Simulation summary

RbAlSi$_{2}$O$_{6}$ (C222$_{1}$, #20) was studied in r²SCAN, where its theoretical density equals 2.83 g/cc and its E$_{coh}$ per atom equals 6.10 eV atom⁻¹.
Lu2Mn3Al (R-3m) was studied in r²SCAN, where its ΔH$_{f}$ equals -0.25 eV atom⁻¹.
Within SevenNet-l3i5 (machine-learned potential), NbMo (Pm-3m, #221) is found to have an atomic volume of 17.1 Å³ per atom.
Within r2SCAN+U, MgPt3O6 (Cmmm) is found to have an atomic volume of 11.2 Å³ per atom.
Within r²SCAN, Ba2B6O11 (Fdd2) is found to have an atomic volume of 10.9 Å³ per atom.
Ir2As (Fm-3m) was studied in r²SCAN, where its ΔH$_{f}$ equals -0.04 eV atom⁻¹.
Within r²SCAN, HfNi$_{4}$Au (F-43m, #216) is found to have a ΔH$_{f}$ of -0.43 eV atom⁻¹.
Zr$_{6}$N (R-3, #148) was studied in r²SCAN, where its lowest intraband plasma frequency over all polarization directions equals 2.12 eV, its free-carrier plasma frequency along the direction where it is highest equals 2.73 eV, its v$_{F}$ (rms) equals 2.37 10⁵ m/s, its resistivity–mean free path product equals 22.7 10⁻¹⁶ Ω m², its resistivity × electron MFP, best axis equals 17.8 10⁻¹⁶ Ω m² and its ρλ along the worst axis equals 26.4 10⁻¹⁶ Ω m².
Within TPSS, magnesite (MgCO3) (R-3c) (-0.5% biaxial strain in the (0001) plane) is found to have a hole effective mass (harmonic mean over directions) of 3.108 mₑ, a strain energy of 0.516 meV atom⁻¹ and a half-trace of the in-plane stress tensor (compression negative) of -1.411 GPa.
Within r²SCAN, CaMgCd (Imma, #74) is found to have a total magnetic moment per atom of 0.00 μ_B/atom.
Within GGA-PBEsol, hexagonal MgB$_{2}$ (-1% uniaxial strain parallel to [11-20]) is found to have a resistivity ρ at 300 K of 5.8 μΩ-cm. Measurements on unstrained MgB2 (P6/mmm) find a resistivity of 9.6 μΩ cm (polycrystal, 300 K).
rocksalt PdH was studied in r²SCAN, where its atomic volume equals 8.6 Å³ per atom. As measured, it has a volume of 8.52 Å³/atom (diffraction).